Calculated properties

When the V-W-Al compound V4WAl [No. 123] is calculated with r²SCAN+SOC, the atomic volume is 14.0 A^3/atom.
When TiNa2GeO5 (P4/nmm) is measured, the volume is 12.71 Å³/atom (diffraction). We ran r²SCAN on natisite-type TiNa2GeO5 and found that its atomic volume is 12.6 A^3/atom.
When K2RaIrO4 (potassium radium iridium oxide) [No. 119] is calculated with r²SCAN, the atomic volume is 18.2 A^3/atom.
Experiment gives Rb2Sb4O11 (C2/m) a volume of 15.59 Å³/atom (120 K, diffraction). When Rb2Sb4O11 [No. 12] is calculated with HSE06, the atomic volume is 15.8 A^3/atom.
When Nb4CrC4 (niobium chromium carbide) [No. 87] is calculated with GGA-PBEsol, the atomic volume is 11.4 A^3/atom.
We ran r²SCAN on Ir3Si (iridium silicide) [No. 140] and found that its atomic volume is 13.7 A^3/atom.
When ScAgCr2O8 (scandium silver chromium oxide) [No. 119] is calculated with MACE-MPA-0 (machine-learned potential), the atomic volume is 13.0 A^3/atom.
We ran r²SCAN on InScAl2Sb4 [I-4] and found that its atomic volume is 32.5 A^3/atom.
We ran r²SCAN on double perovskite RuLaCa2O6 and found that its atomic volume is 13.6 A^3/atom.
When TiTa2Si2C5 [No. 156] (biaxial ε_∥ = -1.5%, (11-20) plane) is calculated with GGA-PBEsol, the atomic volume is 12.0 A^3/atom.
We ran r²SCAN+rVV10 on ordered Sr0.5Ca0.5Se0.5S0.5 [No. 160] and found that its atomic volume is 26.5 A^3/atom.
When the Hf-Zr-Cu-Zn compound HfZrCuZn [No. 216] is calculated with r²SCAN, the atomic volume is 17.6 A^3/atom.